Simulation summary

* ScRuSb (P-62m, No. 189): r2SCAN volume 18.8 Å3/atom
* TaNbCo2Si4 (P-4m2, No. 115): OFR2 volume 13.1 Å3/atom
* MnNi4 (Immm): r2SCAN volume 11.2 Å3/atom
* SrCeInBr6 (P-31c, No. 163): r²SCAN+U volume 39.9 Å3/atom
* HfPd8Zn2 (C2/m): r2SCAN volume 15.0 Å3/atom
* Sc3AsO6 (P-1, No. 2): r²SCAN+rVV10 volume 12.1 Å3/atom
* matlockite-type BaFBr: PBEsol volume 24.4 Å3/atom; vs lab value: volume 25.20 Å³/atom (diffraction)
* Sc3InN4 (Pm-3m, No. 221), at 6 GPa: r2SCAN volume 11.5 Å3/atom
* alpha-Sm2S3, NM calculation: HSE06 volume 22.8 Å3/atom
* C12H13NO8 (P-1, No. 2): r²SCAN+rVV10 volume 9.1 Å3/atom
* B19 WIr (Pmma): r2SCAN volume 15.0 Å3/atom; vs lab value: volume 14.78 Å³/atom (diffraction)
* Ba4Mn3PuO12 (C2/m, No. 12): r²SCAN+U volume 14.0 Å3/atom
* Cu3Au-type MnNi3: r2SCAN volume 11.2 Å3/atom; vs lab value: volume 11.60 Å³/atom (diffraction)
* Ca2ZnO3 (Immm, No. 71): SevenNet-l3i5 (machine-learned potential) volume 13.2 Å3/atom
* KYO2 (P63/mmc, No. 194): r2SCAN volume 16.0 Å3/atom
* KNa(SH)2 (C2/m, No. 12): r²SCAN+rVV10 volume 19.0 Å3/atom